Simulation summary

1. rutile ruthenia, uniaxial ε_[110] = +2.25%, ε_⊥ = 0: PBEsol density of states within about 0.2 eV of the Fermi energy 0.603 states/eV per atom, polarization-averaged intraband plasma energy 3.586 eV, bulk resistivity × MFP, directional mean 11.69 10⁻¹⁶ Ω m², strain energy 8.146 meV per atom, σ (uniaxial, tension positive) 10.88 GPa [observed: unstrained RuO2 (P42/mnm): plasma energy = 5.22 eV (Drude term of Drude-Lorentz fit, bulk)]
2. indium(II) telluride-II: WC+SOC density of states within about 0.2 eV of the Fermi energy 0.473 states/eV per atom, average electron speed at the Fermi level 9.797 10⁵ m/s
3. B2 NiAl [Pm-3m]: PBEsol density of states within about 0.2 eV of the Fermi energy 0.410 states/eV per atom, average electron speed at the Fermi level 7.077 10⁵ m/s, G_VRH 79.35 GPa, Young's modulus (Voigt–Reuss–Hill average) 206.6 GPa, single-crystal elastic constant C11 224.8 GPa, single-crystal elastic constant C12 147.8 GPa [observed: shear modulus = 70 GPa (single crystal, aggregate average of measured single-crystal constants), Young's modulus = 188 GPa (B2, polycrystal, 298 K, stoichiometric), C11 = 211.5 GPa (single crystal), C12 = 135.4 GPa (single crystal)]
4. C54 titanium disilicide [Fddd, orthorhombic]: LDA density of states within about 0.2 eV of the Fermi energy 0.362 states/eV per atom
5. CuO (copper monoxide) [P4₂/mmc, tetragonal], (101) surface, film thickness 5.1 Å: PBEsol density of states within about 0.2 eV of the Fermi energy 0.722 states/eV per atom
6. TaWCo₆ [P6̄m2, hexagonal]: WC density of states within about 0.2 eV of the Fermi energy 0.948 states/eV per atom
7. D022 vanadium trialuminide, +1% (001) biaxial strain: PW91 (remark: doubtful) density of states within about 0.2 eV of the Fermi energy 0.212 states/eV per atom
8. alpha-aluminium: RPBE density of states within about 0.2 eV of the Fermi energy 0.382 states/eV per atom, average electron speed at the Fermi level 14.81 10⁵ m/s
9. RuCu₂Al [Fm3̄m, cubic]: r²SCAN density of states within about 0.2 eV of the Fermi energy 0.601 states/eV per atom, average electron speed at the Fermi level 3.767 10⁵ m/s, single-crystal elastic constant C11 183.6 GPa, single-crystal elastic constant C12 192.2 GPa, single-crystal elastic constant C44 111.3 GPa
10. SrGe₄ [I4/mmm, tetragonal]: PBE (remark: doubtful) density of states within about 0.2 eV of the Fermi energy 0.371 states/eV per atom
11. ε-hafnium(II) hydride: PBEsol density of states within about 0.2 eV of the Fermi energy 0.165 states/eV per atom, G_VRH 39.76 GPa, Young's modulus (Voigt–Reuss–Hill average) 110.0 GPa, single-crystal elastic constant C11 263.6 GPa, single-crystal elastic constant C12 108.5 GPa, single-crystal elastic constant C13 125.2 GPa
12. fcc calcium metal [Fm3̄m, cubic], under an applied pressure of 1 GPa: PBE density of states within about 0.2 eV of the Fermi energy 1.147 states/eV per atom, average electron speed at the Fermi level 3.675 10⁵ m/s, polarization-averaged intraband plasma energy 4.298 eV, bulk resistivity × MFP, directional mean 11.12 10⁻¹⁶ Ω m²
13. CoTe2, sheet, two layers, parallel, Te over Te: rev-vdW-DF2 density of states within about 0.2 eV of the Fermi energy 0.617 states/eV per atom
14. CaC₆ [Pm3̄m, cubic]: MS2 density of states within about 0.2 eV of the Fermi energy 0.509 states/eV per atom
15. WTa3 [P4/mmm]: PBE density of states within about 0.2 eV of the Fermi energy 1.047 states/eV per atom, average electron speed at the Fermi level 5.715 10⁵ m/s
16. ZrHg₃ [Pm3̄m, cubic]: LDA density of states within about 0.2 eV of the Fermi energy 0.816 states/eV per atom, average electron speed at the Fermi level 4.014 10⁵ m/s
17. YAuSn [P63mc]: r²SCAN density of states within about 0.2 eV of the Fermi energy 0.114 states/eV per atom, polarization-averaged intraband plasma energy 1.579 eV, ħω_p,ab 1.764 eV, free-carrier plasma energy in the c direction 1.117 eV, bulk resistivity × MFP, directional mean 105.7 10⁻¹⁶ Ω m², (ρλ)_ab 90.85 10⁻¹⁶ Ω m²
18. half-Heusler MgCuBi [F-43m]: LDA density of states within about 0.2 eV of the Fermi energy 0.179 states/eV per atom, average electron speed at the Fermi level 8.103 10⁵ m/s
19. Ti [P6/mmm], +1.5% shear strain between [11-20] and [0001]: PBEsol density of states within about 0.2 eV of the Fermi energy 0.963 states/eV per atom, average electron speed at the Fermi level 2.287 10⁵ m/s, polarization-averaged intraband plasma energy 3.240 eV, bulk resistivity × MFP, directional mean 13.91 10⁻¹⁶ Ω m², strain energy 0.648 meV per atom, shearing stress 0.837 GPa [observed: unstrained Ti (P63/mmc): plasma energy = 2.52 eV (Drude fit by eye to infrared optical constants)]
20. SrIr2 [Fd-3m], +3% biaxial strain in the (001) plane, other dimensions held: LDA density of states within about 0.2 eV of the Fermi energy 1.152 states/eV per atom
21. MoH2 [Fm-3m]: r²SCAN density of states within about 0.2 eV of the Fermi energy 0.389 states/eV per atom, average electron speed at the Fermi level 5.901 10⁵ m/s, G_VRH 97.52 GPa, Young's modulus (Voigt–Reuss–Hill average) 254.8 GPa, polarization-averaged intraband plasma energy 7.335 eV, bulk resistivity × MFP, directional mean 5.804 10⁻¹⁶ Ω m²
22. TaVW₂ [P4/mmm, tetragonal]: r²SCAN density of states within about 0.2 eV of the Fermi energy 0.783 states/eV per atom, average electron speed at the Fermi level 5.697 10⁵ m/s, G_VRH 68.27 GPa, Young's modulus (Voigt–Reuss–Hill average) 188.0 GPa, single-crystal elastic constant C11 340.9 GPa, single-crystal elastic constant C12 229.2 GPa
23. Au₂AgSn [P6̄m2, hexagonal]: PBEsol density of states within about 0.2 eV of the Fermi energy 0.509 states/eV per atom, single-crystal elastic constant C11 88.29 GPa, single-crystal elastic constant C12 102.6 GPa, single-crystal elastic constant C13 89.40 GPa, single-crystal elastic constant C33 147.6 GPa, single-crystal elastic constant C44 28.27 GPa
24. ZnCu₂Ge [Fm3̄m, cubic]: LDA (VWN) density of states within about 0.2 eV of the Fermi energy 0.318 states/eV per atom, average electron speed at the Fermi level 8.784 10⁵ m/s
25. ordered MoAs₀.₅P₀.₅ [P6̄m2, hexagonal]: PBE density of states within about 0.2 eV of the Fermi energy 0.428 states/eV per atom, average electron speed at the Fermi level 5.742 10⁵ m/s
26. AuO₂ (gold dioxide) [I4₁/amd, tetragonal]: r²SCAN density of states within about 0.2 eV of the Fermi energy 0.313 states/eV per atom
27. fcc iridium: PBE density of states within about 0.2 eV of the Fermi energy 0.949 states/eV per atom, average electron speed at the Fermi level 7.753 10⁵ m/s, polarization-averaged intraband plasma energy 10.46 eV, bulk resistivity × MFP, directional mean 3.736 10⁻¹⁶ Ω m² [observed: Ir (Fm-3m): product of resistivity and mean free path = 3.8 10⁻¹⁶ Ω m² (film, 295 K, by Fuchs' model, Fuchs-Sondheimer fit of resistivity against thickness)]
28. antiperovskite Sc3AlC [Pm-3m], on the lattice of Sc3PbC: PBEsol density of states within about 0.2 eV of the Fermi energy 0.224 states/eV per atom
29. MgAg₂In [Fm3̄m, cubic]: r²SCAN density of states within about 0.2 eV of the Fermi energy 0.196 states/eV per atom, average electron speed at the Fermi level 14.87 10⁵ m/s
30. MgGe₂SnTe₅ [P3m1, trigonal], under uniaxial strain of -1.5% in the [0001] direction: LDA density of states within about 0.2 eV of the Fermi energy 0.569 states/eV per atom
31. Hf2CP [R3m]: PBEsol density of states within about 0.2 eV of the Fermi energy 0.480 states/eV per atom, average electron speed at the Fermi level 4.057 10⁵ m/s, polarization-averaged intraband plasma energy 3.653 eV, ħω_p,ab 3.378 eV, free-carrier plasma energy in the c direction 4.150 eV, bulk resistivity × MFP, directional mean 16.75 10⁻¹⁶ Ω m²
32. LuPd₂Sb [Fm3̄m, cubic]: LAK density of states within about 0.2 eV of the Fermi energy 0.209 states/eV per atom, average electron speed at the Fermi level 5.587 10⁵ m/s